Calculated properties

Formula; Symmetry; Case; Method; Remark; Result; lab value
Ruddlesden–Popper Ca3Mn2O7; #36; -; r²SCAN+U; -; bulk elastic modulus 165 GPa; -
Y4InTe3; Cmmm; -; r²SCAN+rVV10; -; E_f -1.34 eV/atom; -
Ir2RuW; #63; -; r2SCAN meta-GGA; -; E_f -0.36 eV/atom; -
Cs2LiLaAt6; Fm-3m; -; r²SCAN+rVV10; -; splitting of the top two valence bands 0.00 eV; -
YSc2Hf3N6; C2/m; -; r2SCAN meta-GGA; -; E_f -2.12 eV/atom; -
HfNb3O24P6; #146; -; r2SCAN meta-GGA; -; "energy separation between the spin-up and spin-down valence band maxima 3.56 eV; E_CBM(opposite spin) − E_CBM 0.15 eV"; -
In2RuVO8; P2/c; -; r2SCAN meta-GGA; -; "rigidity modulus 67 GPa; modulus of elasticity in tension 179 GPa"; -
W3Ru3Ir2; Pmmm; -; r2SCAN meta-GGA; -; bulk elastic modulus 346 GPa; -
BBr2KO3Zn2; #155; conduction electrons; HSE06 + SOC; -; "peak thermoelectric power factor per relaxation time at 300 K 2.7 ×10¹⁰ W/(m K² s); peak thermoelectric power factor per relaxation time at 600 K 7.6 ×10¹⁰ W/(m K² s); peak thermoelectric power factor per relaxation time at 900 K 14 ×10¹⁰ W/(m K² s)"; -
Cl2Cu3H6MgO6; #164; -; r²SCAN+rVV10; -; "ab-plane effective electron mass 3.4 m_0; c-axis electron effective mass 46 m_0"; -
GaMn3; #99; -; r2SCAN meta-GGA; -; "mean Bader basin volume V_Bader of Mn 13.5 Å3; mean Bader basin volume V_Bader of Ga 16.6 Å3"; -
K2PaTe4U; #10; -; r²SCAN+rVV10; -; "shortest Pa–Te bond length 3.14 angstrom; shortest U–Te bond length 3.16 angstrom; shortest K–Te bond length 3.46 angstrom"; -
LaAuCd2; Cmcm; -; r2SCAN meta-GGA; -; "average Bader charge of La 1.48 e; average Bader charge of Au -1.19 e; average Bader charge of Cd -0.15 e"; -
Fr2UI6; Fm-3m; -; HSE06 hybrid DFT; -; calculated band gap 2.62 eV; -
Hf3ZrAl2; Fmm2; -; r2SCAN meta-GGA; -; "volume-normalised absorption cross-section of a small spherical particle in water over 400–700 nm 16 μm²/μm³; volume-normalised absorption cross-section of a small spherical particle in water over 700–1350 nm 6.8 μm²/μm³"; -
HfInPdRh; #216; -; r2SCAN meta-GGA; -; "interband contribution to ε_2 at 3 eV 15; interband contribution to ε_2 at 5 eV 12"; -
GeInTe3; #148; nitrogen atom occupying a tellurium lattice site (N_{Te}); HSE06 hybrid DFT; -; "(+1/-1) charge transition level above the VBM 0.27 eV; (+1/-1) charge transition level below the CBM 0.88 eV"; -
AgBHg2S4; #31; hydrogen in an interstitial position (H_{i}); r²SCAN with HSE06 band edges; -; "(+1/-1) charge transition level above the VBM 1.51 eV; (+1/-1) charge transition level below the CBM 0.13 eV"; -
K3Cu3Th2S7; Cmcm; on the r2SCAN structure; mBJ; -; calculated smallest direct gap 1.77 eV; optical gap = 2.49 eV (at an unstated temperature, by optical spectroscopy)
Ga2MgN4Sn; #25; -; DFT (PBEsol); -; m_e* 0.11 m_0; -
BaSSe3Sr5Te2; #8; -; r2SCAN meta-GGA; -; "mean high-frequency relative permittivity 4.896; isotropically averaged refractive index n(λ → ∞) 2.213"; -
As4FeIr; #10; -; r2SCAN meta-GGA; -; "3d-projected electron count per Fe site in the occupied bands 7.0; normalized first moment of the occupied Fe 3d projected density of states about E_F -1.88 eV; 5d-projected electron count per Ir site in the occupied bands 7.9; normalized first moment of the occupied Ir 5d projected density of states about E_F -3.59 eV; 4s-projected electron count per As site in the occupied bands 1.7; normalized first moment of the occupied As 4s projected density of states about E_F -11.43 eV"; -
AgHoSe2; #109; -; r2SCAN meta-GGA; 4f levels left out; "ΔE_hull 35 meV atom⁻¹; theoretical density 7.33 g/cm³"; density = 7.42 g/cm³ (tetragonal, AgYbS2 type, X-ray)
B2Ge2Pt7; #65; -; r2SCAN meta-GGA; -; "volume-normalised absorption cross-section of a small spherical particle in water over 400–700 nm 14 μm²/μm³; volume-normalised absorption cross-section of a small spherical particle in water over 700–1350 nm 4.3 μm²/μm³"; -
Hg2Mg3Se5; #119; (100) surface, terminated by Hg2Mg3Se5 over Hg2Mg3Se5; r²SCAN+rVV10; -; "Mg surface-atom displacement along the outward normal, referenced to the slab center -0.45 angstrom; Hg surface-atom displacement along the outward normal, referenced to the slab center -0.55 angstrom"; -
Ba2O3Zn; #15; nitrogen atom occupying an oxygen lattice site (N_{O}), site 4e at 0 0.41 0.25; r²SCAN with HSE06 band edges; -; "(0/-1) charge transition level above the VBM 2.09 eV; (0/-1) charge transition level below the CBM 2.32 eV"; -
CuGeSr; #129; lithium atom occupying a copper lattice site (Li_{Cu}), 1 in 8; r2SCAN meta-GGA; -; "a-axis lattice constant 4.398 angstrom; lattice parameter c 7.014 angstrom; mean distance between the dopant and its 4 nearest neighbours 2.615 angstrom; relative change in volume per atom 0.766 %"; -
ClRb2; #164; -; r²SCAN+rVV10; -; calculated band gap 0.00 eV; -
V2MoTe6; C2/m; -; r²SCAN+rVV10; -; "logarithmic derivative of the magnetic moment with respect to volume 1.70; bulk modulus 29.0 GPa"; -
Ga6NbTi; #123; -; HSE06 hybrid DFT; -; bulk elastic modulus 125 GPa; -
Bi2Pd8Sb; #12; -; r2SCAN meta-GGA; -; product of resistivity and electron mean free path along the least favourable axis 20.7 ×10⁻¹⁶ Ω m²; -
AgNSr6; #12; -; r²SCAN+rVV10; -; "magnetisation μ_0M 0.023 T; spin polarization P at the Fermi energy 16 %"; -